compound; space group; system; measured; method; remark; result
Sn3Si2; R3m; uniaxially strained by +0.8% along [11-20]; -; r2SCAN; -; "a-axis length 4.329 Å; lattice parameter c 52.96 Å; theoretical density 4.752 g/cm^3; average distance from each atom to its closest neighbor 2.575 Å; minimum first-shell distance around Sn 2.591 Å; distance from Sn to its farthest first-shell neighbor 2.846 Å"
Sc2SbTe; P4/mmm; -; -; r2SCAN; -; "a-axis length 4.159 Å; lattice parameter c 5.875 Å; theoretical density 5.544 g/cm^3; average distance from each atom to its closest neighbor 2.938 Å; minimum atomic pair distance r_min 2.938 Å"
potassium lead chloride; P2_1/c; -; -; MS2; it relaxed far from the starting structure; "a-axis length 8.827 Å; cell length b 7.961 Å; lattice parameter c 12.546 Å; angle between the a and c axes 90.01 degrees"
ScCuSe2; P2/m; bromine substituting for selenium (Br_{Se}) (next to 2 Cu and 3 Sc), 12.5% Br substitution; -; PBEsol; -; "a-axis length 6.267 Å; cell length b 3.837 Å; lattice parameter c 6.635 Å; average distance from the dopant site to its 5 nearest neighbors 2.953 Å; change in average atomic volume -0.328 %"
Ti3CrN4; R-3m; -; -; PBEsol; -; "a-axis length 2.974 Å; lattice parameter c 28.42 Å; theoretical density 5.757 g/cm^3; average distance from each atom to its closest neighbor 2.079 Å"
Y6As2SbBi3; P-1; -; -; r2SCAN; -; "a-axis length 4.324 Å; cell length b 8.712 Å; lattice parameter c 9.713 Å"
Fe2AlSi; Pm-3m; -; -; r2SCAN; -; a-axis length 5.560 Å
PdNi3Au3In5; P3m1; -; -; r2SCAN; -; "a-axis length 5.375 Å; lattice parameter c 9.138 Å; theoretical density 10.51 g/cm^3; average distance from each atom to its closest neighbor 2.656 Å"
Ti4Ni2O; Fd-3m; -; a = 11.3 Å (E9_3); LDA; -; a-axis length 11.066 Å
Zr5Sb4; P6_3/mcm; under biaxial strain of -1% in the (11-20) plane; -; r2SCAN; -; "a-axis length 8.770 Å; lattice parameter c 5.898 Å; theoretical density 7.899 g/cm^3; average distance from each atom to its closest neighbor 2.902 Å; minimum first-shell distance around Zr 2.867 Å; distance from Zr to its farthest first-shell neighbor 3.114 Å"
CoIn8; P31m; -; -; r2SCAN; -; "a-axis length 7.760 Å; lattice parameter c 4.035 Å"
Sc4BiTe2Se; P2/m; S substituting for Se, 1 in 4; -; PBEsol; -; "a-axis length 7.029 Å; cell length b 4.023 Å; lattice parameter c 7.053 Å; average distance from the dopant site to its 6 nearest neighbors 2.535 Å; change in average atomic volume -0.597 %"
α-tellurium(IV) oxide; -; tantalum substituting for tellurium (Ta_{Te}), 1 out of 8; -; r2SCAN; doubtful; "a-axis length 5.105 Å; change in average atomic volume 2.318 %"
C8H6F3NO; P-1; at p = 1.5 GPa; -; r2SCAN+D3(BJ); -; "a-axis length 4.851 Å; theoretical density 1.879 g/cm^3; average distance from each atom to its closest neighbor 1.176 Å; minimum first-shell distance around F 1.343 Å; distance from F to its farthest first-shell neighbor 1.355 Å"
LaOBr; P4/nmm; -; a = 4.159, c = 7.392 Å; HSE06+D3; -; "a-axis length 4.112 Å; lattice parameter c 7.236 Å"
Al2B3As3Sb2; Imm2; at p = 4 GPa; -; r2SCAN; -; "a-axis length 3.647 Å; cell length b 3.706 Å; lattice parameter c 27.24 Å; theoretical density 5.004 g/cm^3; average distance from each atom to its closest neighbor 2.214 Å; minimum first-shell distance around Al 2.381 Å"
skippenite (Bi2Se2Te); R-3m; cadmium substituting for bismuth (Cd_{Bi}), 1 out of 14; -; r2SCAN+D3(BJ); -; "a-axis length 4.220 Å; lattice parameter c 29.62 Å; average distance from the dopant site to its 6 nearest neighbors 3.003 Å; change in average atomic volume -1.831 %"
tristrontium tungstate; Fm-3m; at p = 3 GPa; -; r2SCAN; -; "a-axis length 8.453 Å; theoretical density 5.968 g/cm^3; average distance from each atom to its closest neighbor 2.168 Å; first-shell ⟨d⟩ at the Sr site 2.860 Å"
Ba3Sb2O8; R-3m; under biaxial strain of +2.4% in the (0001) plane; -; HSE06; -; "a-axis length 6.253 Å; lattice parameter c 20.98 Å; theoretical density 5.494 g/cm^3; average distance from each atom to its closest neighbor 2.038 Å; minimum first-shell distance around Sb 1.860 Å; distance from Sb to its farthest first-shell neighbor 1.880 Å"
BeZn4Te5; I-4; -; -; HSE06; -; "a-axis length 9.541 Å; lattice parameter c 6.038 Å; theoretical density 5.489 g/cm^3; average distance from each atom to its closest neighbor 2.552 Å; average distance from Zn to its 4 nearest neighbors 2.656 Å"
Pd5AgSe; P4/mmm; -; -; r2SCAN; -; "a-axis length 4.001 Å; lattice parameter c 7.082 Å; theoretical density 10.53 g/cm^3; average distance from each atom to its closest neighbor 2.612 Å"
CoNiCu; P3m1; at p = 12 GPa; -; PBEsol; -; "a-axis length 2.422 Å; lattice parameter c 5.991 Å; theoretical density 9.889 g/cm^3; average distance from each atom to its closest neighbor 2.398 Å; minimum first-shell distance around Co 2.386 Å; distance from Co to its farthest first-shell neighbor 2.467 Å"
KSb5S8; Pc; -; -; LAK; it relaxed far from the starting structure; "a-axis length 8.488 Å; cell length b 20.327 Å; lattice parameter c 12.557 Å; angle between the a and c axes 131.24 degrees"
Mg2V3O8; C2/m; +3% biaxial strain in the (001) plane; -; HSE06; -; "a-axis length 10.88 Å; cell length b 5.877 Å; lattice parameter c 4.725 Å; theoretical density 3.980 g/cm^3; average distance from each atom to its closest neighbor 1.860 Å; minimum first-shell distance around V 1.798 Å"
Ba2Sr2Se3Te; Pmmm; -; -; HSE06; -; "a-axis length 4.658 Å; cell length b 6.551 Å; lattice parameter c 9.345 Å; theoretical density 4.742 g/cm^3; average distance from each atom to its closest neighbor 3.251 Å; minimum first-shell distance around Ba 3.214 Å"
Pd6InSb; P4/mmm; -; -; r2SCAN; -; "a-axis length 5.673 Å; lattice parameter c 4.003 Å; theoretical density 11.28 g/cm^3; average distance from each atom to its closest neighbor 2.832 Å"
TaTiMn4B2; Amm2; uniaxially strained by +1.6% along [100]; -; PBEsol; -; "a-axis length 6.703 Å; cell length b 2.910 Å; lattice parameter c 8.699 Å; theoretical density 9.202 g/cm^3; average distance from each atom to its closest neighbor 2.161 Å; minimum first-shell distance around B 2.090 Å"
CsUAuTe3; Cmcm; -; -; PBEsol; -; "a-axis length 4.319 Å; cell length b 16.91 Å; lattice parameter c 11.14 Å; theoretical density 7.761 g/cm^3; average distance from each atom to its closest neighbor 2.953 Å; minimum first-shell distance around Au 2.722 Å"
monoclinic TaNi3; -; -; a = 4.532, b = 5.125, c = 8.632 Å (quoted cell, on the paper's own axes); r2SCAN+rVV10; -; "a-axis length 4.485 Å; cell length b 5.057 Å; lattice parameter c 8.535 Å; angle between the a and c axes 100.86 degrees"
dithorium trisulfide; Pnma; -; a = 10.99, b = 3.96, c = 10.85 Å (diffraction, on the paper's own axes); BLYP; -; "a-axis length 11.035 Å; cell length b 3.988 Å; lattice parameter c 11.300 Å"
KAgO2; Pmmm; under biaxial strain of -2% in the (001) plane; -; HSE06; -; "a-axis length 2.914 Å; cell length b 3.595 Å; lattice parameter c 5.958 Å; theoretical density 4.761 g/cm^3; average distance from each atom to its closest neighbor 2.196 Å; minimum first-shell distance around O 1.984 Å"
HfPd9Zn2; P4/mmm; Ga substituting for Zn, 1 in 4; -; r2SCAN; -; "a-axis length 3.927 Å; lattice parameter c 11.68 Å; average distance from the dopant site to its 12 nearest neighbors 2.757 Å; change in average atomic volume 0.137 %"